compound	space group	case	theory	remark	result	experiment
Cs2Sn2O3	No. 166	(10-17)-oriented surface	r²SCAN	-	specific surface energy 0.36 J/m2	-
LaAlO3 glass	-	point defect F_i, ⟨…⟩ over sites	r²SCAN	the same calculation in HSE06 failed its lab check; a learned potential made the glass	E(0/-1) - E_VBM 0.36 eV	-
Ag2ZnGaF7	No. 74	-	HSE	-	calculated bandgap energy 3.53 eV	-
RbScAl4CTeSe5	Cm	-	r²SCAN	-	ΔEf -1.08 eV per atom	-
Sc6CSe3S2	No. 12	-	r²SCAN	-	resistivity × MFP, worst axis 29.4 ×10⁻¹⁶ Ω m²	-
ThAgAsO	No. 129	-	r²SCAN	-	B/G 1.96; longitudinal elastic wave velocity (vl) 4.48 km s⁻¹; transverse wave speed cT 2.47 km s⁻¹; vm 2.75 km s⁻¹; Debye temperature θD 311 K; minimum phonon thermal conductivity 0.75 W/m-K	-
Pt	Fm-3m	-	r²SCAN	-	calculated bandgap energy 0.00 eV	band gap = 0 eV (a metal, no gap)
BaSrCa2Sb2O	I4mm	-1.2% biaxial strain in the (001) plane	HSE	-	lowest zone-centre optic mode frequency (negative when imaginary) 65.28 1/cm	-
Cs3La2NpTe6	C2/m	-	r²SCAN+rVV10	-	neptunium site moment 3.86 μ_B	-
Ba4ZnTiTa2O12	No. 141	-	r²SCAN	-	average Bader volume per Ba atom 21.0 Å3; average Bader volume per Zn atom 8.8 Å3; average Bader volume per Ti atom 7.0 Å3; average Bader volume per Ta atom 8.9 Å3; average Bader volume per O atom 12.6 Å3	-
Nb9AuIn	No. 107	-	r²SCAN	-	theoretical density 9.45 g/cc; energy above the convex hull of competing phases 72 meV/atom; crystal binding energy relative to isolated atoms 5.81 eV per atom; total DOS at the Fermi energy 1.06 per eV per atom	-
Na3Cr3USe8	No. 166	-	r²SCAN	-	calculated minimum direct energy gap 0.51 eV; calculated SOC-corrected band gap 0.00 eV	-
SrPd2In2	No. 12	-	r²SCAN	-	L* 84; a* 1; CIE b* 14; CIE 1976 a,b chroma 14	-
MgHf3N	No. 63	point defect Cl_i	r²SCAN	-	binding energy (BE) of one additional Cl atom 0.39 eV; effective volume of one added chlorine atom 16.6 Å3; change in total magnetization of the cell upon insertion of one Cl atom 0.00 μ_B	-
CdZnTe2	P3m1	-	r²SCAN+rVV10	-	wavenumber shift per unit pressure of the highest-lying mode 6.0 cm-1/GPa; Grüneisen parameter of the highest-frequency mode 1.57; minimum phonon Gruneisen parameter with a low-frequency cutoff of 50 cm-1 0.9; volumetric elastic modulus 46 GPa	-
MgTiPd6	No. 123	-	r²SCAN	-	Ti 3d PDOS at EF (states/eV/Ti atom) 0.95; Pd 4d PDOS at EF (states/eV/Pd atom) 0.67	-
orthorhombic BaCl2	No. 62	-	HSE	-	calculated bandgap energy 6.29 eV	-
C8H10N4O2	No. 2	-	HSE	-	calculated bandgap energy 2.53 eV	-
PuVO5	No. 15	-	r²SCAN	-	absolute value of the spin moment μS at the Pu site (SOC included) 2.50 μ_B; net spin moment with SOC 2.85 μB per formula unit	-
ZnRuO4	No. 13	temperature: 600 K	r²SCAN	-	frequency at 50% cumulative lattice thermal conductivity for 100 nm grains 89 1/cm; frequency at 90% cumulative lattice thermal conductivity for 100 nm grains 299 1/cm	-
RbAg2PS4	I-42m	-	HSE	-	calculated minimum direct energy gap 2.90 eV; calculated SOC-corrected band gap 2.29 eV	-
MgNiFe4O8	C2/m	-	r²SCAN+U	-	mh* (7° from a) 1.1 m₀; hole effective mass along the b axis 1.3 m₀; effective mass of holes at 7° to the ab-plane normal 3.0 m₀	-
Fm-3m CaO(100) on R-3c AlF3(11-20), fit 2	-	-	r²SCAN+rVV10 with HSE06 band edges	-	valence band offset of the film with respect to the substrate 4.39 eV; conduction band offset of the film with respect to the substrate -1.04 eV	-
CaO3	No. 41	-	r²SCAN	-	G 29 GPa; elastic modulus (E) 78 GPa	-